Mo3Te2Se2S2 in #156; HSE06 + spin-orbit coupling; 300 K intrinsic carrier concentration: 2.1e+20 cm⁻³; 600 K intrinsic carrier concentration: 2.5e+20 cm⁻³; 900 K intrinsic carrier concentration: 3e+20 cm⁻³
InSr2NaBr6 in #146; r2SCAN+rVV10 shifted to the HSE06 gap; ordinary-ray index of refraction at a wavelength of 589 nm: 1.87; refractive index n_c at 589 nm: 1.85
Ag5NaCl8 in #82; r2SCAN+rVV10; average net Bader charge per Na atom: 0.88 e; average net Bader charge per Ag atom: 0.72 e; average net Bader charge per Cl atom: -0.56 e
Pt2UGe2 in #129; r²SCAN; theoretical band gap including spin-orbit coupling: 0.00 eV [measured: band gap 0 eV (CaBe2Ge2 type, a metal, no gap)]
Pd2KF5 in #62; r²SCAN; phonon free energy at 50 K: 43 meV per atom; phonon free energy at 100 K: 39 meV per atom; phonon free energy at 200 K: 23 meV per atom; phonon free energy at 298 K: -4 meV per atom; phonon free energy at 600 K: -124 meV per atom; phonon free energy at 1000 K: -342 meV per atom
ZnAgAsS3 in #9; r2SCAN shifted to the HSE06 gap; long-wavelength refractive index: 2.67; electronic dielectric constant: 7.11; refractive index at 589 nm: 2.88; Δn (long-wavelength limit): 0.198; birefringence at 589 nm: 0.261; Abbe value: 9.1
AlCuAg2Se4 in #82; r²SCAN; G: 7.8 GPa; tensile modulus: 22.3 GPa; Poisson's ratio: 0.44; theoretical density: 5.43 g/cm3; B: 61.4 GPa; A_U: 5.2
C49-titanium disilicide; r²SCAN; elastic stiffness constant C11: 291 GPa; elastic stiffness constant C12: 62.2 GPa; elastic stiffness constant C13: 103 GPa; elastic stiffness constant C22: 197 GPa; elastic stiffness constant C23: 58.3 GPa; elastic stiffness constant C33: 327 GPa
InSb (indium monoantimonide) in #187; AM05; ΔH_f: 0.08 eV/atom [measured: InSb (F-43m): formation enthalpy -31 kJ/mol (298 K, thermochemical tables)]
chalcopyrite copper indium ditelluride; r²SCAN; G: 22 GPa; tensile modulus: 57 GPa [measured: Young's modulus 64 GPa (chalcopyrite, ultrasound)]
C8H11N3O3S in #2; r2SCAN+rVV10; average QTAIM atomic volume of C: 9.2 Å^3; average QTAIM atomic volume of H: 5.5 Å^3; average QTAIM atomic volume of O: 17.5 Å^3; average QTAIM atomic volume of N: 14.4 Å^3; average QTAIM atomic volume of S: 5.5 Å^3
GaPt2Ca2 in #15, (0 0 1) face, terminated by Ga over Ca; r²SCAN; electron work function: 3.49 eV
FeCuAg2F7 in #15; r2SCAN+U; E above hull: 7 meV per atom; theoretical density: 5.30 g/cm3
In2PdMg in #63; r²SCAN (remark: metallic, and in good metals electrons carry most of the heat); B/G ratio: 2.71; longitudinal sound velocity v_L: 3.77 km/s; shear wave velocity: 1.88 km/s; Debye velocity: 2.11 km/s; Debye temperature T_D: 230 K; minimum lattice thermal conductivity κ_min: 0.56 W/m-K
TiAl(110) (P4/mmm) grown on TiNiSn(110) (F-43m); r2SCAN+rVV10; shortest nearest-neighbour distance across the interface: 2.42 angstrom; interface dipole barrier: -0.130 eV
AlCoCuSe4 in #91; r²SCAN; Se 4p-band center vs. E_F (occupied states): -3.16 eV
Zn2TlCsCl8 in #148; r2SCAN+rVV10; shortest Zn–Cl distance: 2.19 angstrom; shortest Tl–Cl distance: 2.61 angstrom; shortest Cs–Cl distance: 3.65 angstrom
NbSi2/CdSe(0001); r2SCAN with HSE06 band edges (remark: this method failed a lab check: a barrier's change between two contacts on one III–V crystal; this method failed a lab check: a barrier's change between two nitrides or other such compounds on Si or Ge); Φ_Bn: -0.28 eV; Φ_Bp: 1.69 eV
Sr3Br5Cl in #10; r2SCAN+rVV10 shifted to the HSE06 gap; long-wavelength refractive index: 1.70; electronic dielectric constant: 2.88; refractive index at 589 nm: 1.73; Δn (long-wavelength limit): 0.028; birefringence at 589 nm: 0.029; Abbe value: 37
Pt3TiSi6 in #156, neutral vacant platinum site (site 1 of 3), calculated in a cell of 30 atoms; HSE; N(E) within ~0.4 eV of E_F: 0.307 states/eV per atom
AgGdRaSe3 in #63; r2SCAN+rVV10; volume per atom: 27.9 Å3/atom
Bi3Mg4K2Cs2Sb in #107; PET-OMat-S (machine-learned potential); minimum optical phonon frequency ω_min at the Γ point (imaginary modes negative): 47.51 cm⁻¹
SrIn2S4 (strontium thioindate) in #63; r²SCAN; density of states effective mass for electrons: 0.74 m_e; effective density of states in the conduction band at room temperature: 1.6e+19 cm⁻³; E_CB2 − E_CB1: 1.64 eV; effective mass of a hole (m*_h): 1.6 m_e; valence band DOS mass: 2.7 m_e; N_V (300 K): 1.1e+20 cm⁻³
RbCrSe2 in R3m, at 600 K; r²SCAN; median free path ℓ of the phonons that carry heat: 7.6 nm; median v_g of heat-carrying phonons: 2.0 km/s; median heat-carrier lifetime: 3.8 ps